{"formula": "NiPdPt₂", "sg": "No. 160", "xc": "r2SCAN meta-GGA", "absolute value of the spin moment μS at the Ni site (SOC included) [μ_B]": 1.12, "absolute value of the spin moment μS at the Pd site (SOC included) [μ_B]": 0.29, "absolute value of the spin moment μS at the Pt site (SOC included) [μ_B]": 0.27, "total spin moment (SOC included) [μB per formula unit]": 1.86}
{"formula": "ZnCdTe (Zn content 50%)", "sg": "No. 186", "case": "random substitutional alloy", "xc": "HSE06 hybrid DFT", "computed band gap with SOC [eV]": 1.62, "computed bowing parameter b of the energy gap [eV]": 0.35}
{"formula": "(010) TiSi₃C₄ surface", "sg": "No. 8", "case": "slab thickness = 4.7 Å", "xc": "HSE06 hybrid DFT", "surface ionisation energy [eV]": 5.1}
{"formula": "sulfoapatite Ba₁₀(PO₄)₆S", "xc": "r2SCAN meta-GGA", "maximum phonon frequency [cm-1]": 1082, "frequency of the uppermost LO branch as q → 0 [cm-1]": 1082, "mean phonon frequency [cm-1]": 392, "TD derived from the average phonon frequency [K]": 752, "largest gap in the vibrational density of states (VDOS) [cm-1]": 345, "ZPVE [meV atom⁻¹]": 72.9}
{"formula": "copper gallium telluride", "sg": "No. 160", "case": "electron carriers", "xc": "r2SCAN+SOC", "remark": "The undoped crystal's own electrons and holes change the coefficient by 10 μV/K or more up to 10²⁰ per cm³ at 300 K, up to 10²⁰ at 600 K and up to 10²¹ at 900 K, and the second set's often at heavier doping and lower temperature too. Those values hang on the overlap, and on giving electrons and holes the same relaxation time. r2SCAN can close a real gap. HSE06 gives these bands no gap", "highest power factor normalised by the relaxation time at room temperature [×10¹⁰ W/(m K² s)]": 10, "highest power factor normalised by the relaxation time at 600 K [×10¹⁰ W/(m K² s)]": 29, "highest power factor normalised by the relaxation time at 900 K [×10¹⁰ W/(m K² s)]": 48}
{"formula": "Sr₂AuSi₂", "sg": "No. 12", "xc": "r2SCAN meta-GGA", "reflectance (λ = 450 nm) [%]": 41, "reflectance (λ = 550 nm) [%]": 42, "reflectance (λ = 633 nm) [%]": 38, "reflectance (λ = 650 nm) [%]": 37}
{"formula": "Zr3IrCu2", "sg": "Cmmm", "xc": "r2SCAN meta-GGA", "Zr 4d projected DOS at the Fermi level (states/eV per Zr atom)": 1.18, "Ir 5d projected DOS at the Fermi level (states/eV per Ir atom)": 0.29, "Cu 3d projected DOS at the Fermi level (states/eV per Cu atom)": 0.23}
{"formula": "Rb₂Pu₃AsO₁₂", "sg": "No. 1", "xc": "HSE06 hybrid DFT", "computed Eg^dir [eV]": 2.18}
{"formula": "Na2LiIrCl6", "sg": "R3", "xc": "r2SCAN meta-GGA", "ΔEf [eV/atom]": -1.5}
{"formula": "molybdenum ditelluride", "sg": "No. 187", "case": "electron carriers", "xc": "r2SCAN+SOC", "remark": "The undoped crystal's own electrons and holes change the coefficient by 10 μV/K or more up to 10¹⁹ per cm³ at 900 K, and the second set's often at heavier doping and lower temperature too. Those values hang on the gap, and on giving electrons and holes the same relaxation time. r2SCAN usually makes a gap too narrow. HSE06 gives these bands a gap of 1.17 eV", "highest power factor normalised by the relaxation time at room temperature [×10¹⁰ W/(m K² s)]": 27, "highest power factor normalised by the relaxation time at 600 K [×10¹⁰ W/(m K² s)]": 55, "highest power factor normalised by the relaxation time at 900 K [×10¹⁰ W/(m K² s)]": 72}
{"formula": "Ta₂Pd₉Ga", "sg": "No. 123", "xc": "r2SCAN meta-GGA", "unscreened plasma frequency [eV]": 2.52, "square root of the mean-square Fermi velocity [×10⁵ m/s]": 2.46, "product of electrical resistivity ρ and carrier mean free path λ [×10⁻¹⁶ Ω m²]": 22.2, "ωp,min [eV]": 1.96, "plasma frequency along the direction where it is highest [eV]": 2.76, "electrical resistivity times electron mean free path (ρ·λ) for transport along the best axis [×10⁻¹⁶ Ω m²]": 18.1}
{"formula": "TiCuAgF₈", "sg": "No. 156", "case": "under 4 GPa", "xc": "BEEF-vdW", "spin polarization near the Fermi level [%]": -25.28}
{"formula": "PdCuP", "sg": "No. 216", "xc": "r2SCAN meta-GGA", "unscreened plasma frequency [eV]": 7.59, "square root of the mean-square Fermi velocity [×10⁵ m/s]": 8.15, "product of electrical resistivity ρ and carrier mean free path λ [×10⁻¹⁶ Ω m²]": 7.00}
{"formula": "BaAg₂SiTe₂Se₂", "sg": "No. 5", "xc": "r2SCAN+rVV10 and r2SCAN", "elastic tensor component C11 [GPa]": 63.6, "elastic tensor component C12 [GPa]": 20.1, "elastic tensor component C13 [GPa]": 24.7, "elastic tensor component C22 [GPa]": 44.2, "elastic tensor component C23 [GPa]": 25.7, "elastic tensor component C33 [GPa]": 72.5}
{"formula": "PtAsTe₄", "sg": "No. 12", "xc": "r2SCAN+rVV10", "imaginary part of the dielectric constant due to interband transitions at 0.5 eV": 39, "imaginary part of the dielectric constant due to interband transitions at 0.75 eV": 47, "imaginary part of the dielectric constant due to interband transitions at 1 eV": 63, "imaginary part of the dielectric constant due to interband transitions at 1.25 eV": 53, "imaginary part of the dielectric constant due to interband transitions at 1.5 eV": 41, "imaginary part of the dielectric constant due to interband transitions at 2 eV": 24}
{"formula": "K2PtAs", "sg": "Cmcm", "xc": "r2SCAN, from the Fermi surface", "mean plasma energy ħω_p [eV]": 2.13}
{"formula": "eta-TiNi₃", "sg": "No. 194", "xc": "rev-vdW-DF2", "ΔEf [eV/atom]": -0.5, "expt.": "formation enthalpy = -168.8 kJ/mol (298 K, direct synthesis calorimetry)"}
{"formula": "cubic perovskite strontium ferrate(IV)", "case": "biaxial ε∥ = +2%, (001) plane", "xc": "HSE06 hybrid DFT", "density of states within about 0.2 eV of the Fermi energy [states/eV per atom]": 0.069, "spin polarization near the Fermi level [%]": 100, "maximum site-projected spin moment [μ_B]": 3.710, "expt.": "unstrained SrFeO3 (cubic perovskite, Pm-3m): ordered moment = 2.7 μB (for Fe, spiral order, near-stoichiometric oxygen)"}
{"formula": "(0001) trigonal tellurium surface", "sg": "No. 152", "case": "slab thickness = 15.9 Å", "xc": "DFT (PBEsol)", "surface energy [J/m²]": 0.5}
{"formula": "Y₂Rh₁₂Sb₇", "sg": "No. 147", "xc": "r2SCAN meta-GGA", "electric field gradient Vzz at Y [×10²¹ V/m²]": -0.84, "asymmetry parameter of the electric field gradient at Y": 0.00}
{"formula": "MgZn₂O₃", "sg": "No. 44", "case": "oxygen-site vacancy (V_O), Wyckoff position 4d (0, 0.17, 0.75), growth conditions most favorable for the defect", "xc": "r2SCAN with HSE06 band edges", "remark": "further charges may be stable", "ΔEf(q = +2) with the Fermi energy at the VBM [eV]": -2.12, "ΔEf(q = +1) with the Fermi energy at the VBM [eV]": -0.40, "ΔEf(q = 0) with the Fermi energy at the VBM [eV]": 1.31}
{"formula": "AuAsSe", "sg": "No. 29", "xc": "HSE06 hybrid DFT", "computed Eg^dir [eV]": 1.09}
{"formula": "C15H12CoN6O3", "sg": "P-1", "xc": "r2SCAN+rVV10 shifted to the HSE06 gap", "static refractive index n(0)": 1.72, "ε_inf": 2.97, "optical constant n at 589 nm": 1.76, "birefringence in the long-wavelength limit": 0.383, "birefringence at a wavelength of 589 nm": 0.427, "Abbe value": 22}
{"formula": "CsCl-type HfPt", "xc": "r2SCAN meta-GGA", "remark": "has imaginary modes; without LO-TO splitting", "highest phonon wavenumber at q = 0 (without LO–TO splitting) [cm-1]": 102}